| Crystal | Symmetry | Case | expt. | Theory | Result |
|---|---|---|---|---|---|
| YNiF5 | C2/c | - | - | r2SCAN+U | bulk modulus 100 GPa |
| Sr0.75Ba0.25Gd2O4 | Pnma | random alloy | - | r2SCAN | energy of mixing 3.4 meV atom⁻¹; interaction parameter Ω 0.126 eV per shared site; net spin magnetic moment per atom 0.00 μB per atom; ρ$_{calc}$ 7.37 g/cm^3; excess volume relative to Vegard's law 0.1 % |
| rhombohedral SrY$_4$Se$_5$ | R-3m | shear strain of +0.75% between the [0001] and [1-100] directions | - | r2SCAN | ⟨d$_{NN}$⟩ 2.891 Å; d$_{min}$(Sr–first shell) 3.048 Å; longest Sr–X distance (X = first-shell neighbor) 3.069 Å |
| Sr3CaPtO6 | R-3c | electrons | - | HSE06+SOC | (PF/τ)_max (300 K) 22 ×10¹⁰ W/(m K² s); (PF/τ)_max (600 K) 27 ×10¹⁰ W/(m K² s); (PF/τ)_max (900 K) 27 ×10¹⁰ W/(m K² s) |
| 2H delafossite CuAlO$_2$ | - | vacancy on the Cu sublattice (VCu), defect formation energy minimized over growth conditions | - | r2SCAN with HSE06 band edges | formation energy (charge 0, Fermi level at VBM) 1.79 eV; formation energy (charge -1, Fermi level at VBM) 1.96 eV |
| hexagonal Ge$_2$Sb$_2$Te$_5$ | - | - | density = 6.441 g/cm³ (trigonal, X-ray density) | r2SCAN+rVV10 | ρ$_{calc}$ 6.27 g/cm^3 |
| VMn2Al3 | P4mm | - | - | r2SCAN | density of states at the Fermi level 0.39 per eV per atom |
| rhombohedral Al$_6$C$_3$N$_2$ | R-3m | - | - | r2SCAN+rVV10 | shear modulus 126 GPa; Young modulus 308 GPa |
| rhombohedral La$_4$ZnAg$_2$Ga | R-3m | - | - | SevenNet-l3i5 (machine-learned potential) | E$_f$ -0.4 eV/atom |
| K2AgIrCl6 | P-3m1 | - | - | r2SCAN | lowest zone-center optical phonon frequency (negative if imaginary) -27.42 cm^-1 |
| triclinic C$_{28}$H$_{34}$CuN$_4$O$_6$ | P-1 | - | - | r2SCAN+rVV10 | mean Bader charge on nitrogen atoms -0.84 e; mean Bader charge on hydrogen atoms 0.10 e; mean Bader charge on copper atoms 1.18 e; mean Bader charge on carbon atoms 0.21 e; mean Bader charge on oxygen atoms -1.23 e |
| RhPdGe | F-43m | - | - | r2SCAN | ε$_2$ at 3 eV excluding the intraband (Drude) term 11; ε$_2$ at 5 eV excluding the intraband (Drude) term 7.8 |
| tetragonal La$_2$CuAl$_7$ | P-4m2 | - | - | r2SCAN | real part ε$_1$ of the complex permittivity for 633 nm light -4.1; Im(ε) at 633 nm 30 |
| chalcopyrite AgGaTe$_2$ (101)/trigonal HfS$_2$ (0001) stack | - | - | - | r2SCAN+rVV10 | ideal work of separation 0.19 J m⁻²; shortest nearest-neighbor distance across the interface 2.86 Å; interface dipole (ID) -0.21 eV |
| Zn3Mo2O9 | P21/m | (010) surface, ending in half a plane of Zn over 2 O | - | r2SCAN | energy of occupied surface states above the valence band maximum 0.17 eV; surface LUMO depth below the bulk conduction band minimum 0.34 eV; direction-averaged surface stress (tensile positive) 0.2 N/m |
| monoclinic K$_2$Sb$_4$O$_{11}$ | C2/m | evaluated at temperature T = 300 K | - | r2SCAN | phonon frequency at 50% of cumulative κ$_{lat}$ (grain size 100 nm) 185 cm^-1; phonon frequency at 90% of cumulative κ$_{lat}$ (grain size 100 nm) 494 cm^-1 |
| rhombohedral Hf$_2$PtSe$_6$ | R-3 | - | - | rVV10 | lowest zone-center optical phonon frequency (negative if imaginary) 20.03 cm^-1 |
| monoclinic HfZr$_2$Ni$_3$PdAs$_4$ | Pm | - | - | r2SCAN | E$_f$ -0.8 eV/atom |
| monoclinic KMoOCl$_4$ | P2$_1$/c | - | - | r2SCAN+U+rVV10 | mean Bader charge on potassium atoms 0.89 e; mean Bader charge on molybdenum atoms 2.26 e; mean Bader charge on oxygen atoms -0.76 e; mean Bader charge on chlorine atoms -0.60 e |
| tetragonal LaFe$_4$Ga$_8$ | I4/mmm | - | - | r2SCAN | density of states at the Fermi level 0.39 per eV per atom |
| orthorhombic Ni$_4$GaSn | Pmc2$_1$ | - | - | r2SCAN | perceptual lightness L* 78; a* 1; CIE 1976 b* coordinate 11; C* 11 |
| tetragonal PdRuMoO$_6$ | P4$_2$nm | - | - | r2SCAN | maximum local magnetic moment 0.81 μ_B; volume magnetization μ$_{0M}$ 0.00 T; absolute value of the spin polarization at E$_F$ 90 % |
| orthorhombic ScPt$_2$Si | Cmcm | - | - | r2SCAN | pressure coefficient of the highest-frequency mode 3.4 cm-1/GPa; Grüneisen parameter of the highest-frequency mode 1.57; minimum Grüneisen coefficient of vibrational modes with wavenumbers of at least 50 cm-1 1.45; bulk modulus B 187 GPa |
| orthorhombic K$_2$CuAs(1 1 0) slab | Cmcm | - | - | r2SCAN | surface energy per unit area 0.4 J m⁻² |
| tetragonal Ta$_8$Ru$_3$Cd | P4/mmm | - | - | r2SCAN | E$_f$ -0.1 eV/atom |
| orthorhombic Ba$_2$PtS$_3$ | Immm | - | - | r2SCAN+rVV10 | degree of spin polarisation at the Fermi energy -28 % |
| monoclinic MgP$_3$O$_9$ | Cc | - | - | r2SCAN shifted to the HSE06 gap | n(589 nm) at 63° from the a axis 0.39; index of refraction at 589 nm for light polarized 24° from the c-axis 1.39; refractive index n along [010] at λ = 589 nm 1.51 |
| spinel MnV$_2$O$_4$ | - | - | - | r2SCAN+rVV10 | isotropic shear modulus 46.1 GPa; Young's modulus (isotropic average) 127 GPa; isotropic Poisson's ratio 0.383; second-order elastic constant C$_{11}$ 219 GPa; second-order elastic constant C$_{12}$ 163 GPa; second-order elastic constant C$_{13}$ 163 GPa |
| P-62m TaN(11-20) on F-43m TaRuSb(100) | - | - | - | r2SCAN+rVV10 | shortest nearest-neighbor distance across the interface 1.97 Å |
| triclinic Eu$_2$VMoO$_6$ | P-1 | - | - | r2SCAN+U | net spin moment 0.0 μB per atom |
| delafossite CuFeO$_2$ | R-3m | - | - | r2SCAN+U with the gap of HSE06, with independent particles | film k at 193 nm 1.52; film n at 193 nm 1.66 |
| triclinic Cu$_3$Nb$_2$O$_8$ | P-1 | - | Cu3Nb2O8 (P-1): band gap = 2.5 eV (film, 145 nm, 295 K, UV-vis absorption edge) | HSE06 | calculated energy band gap 3.3 eV |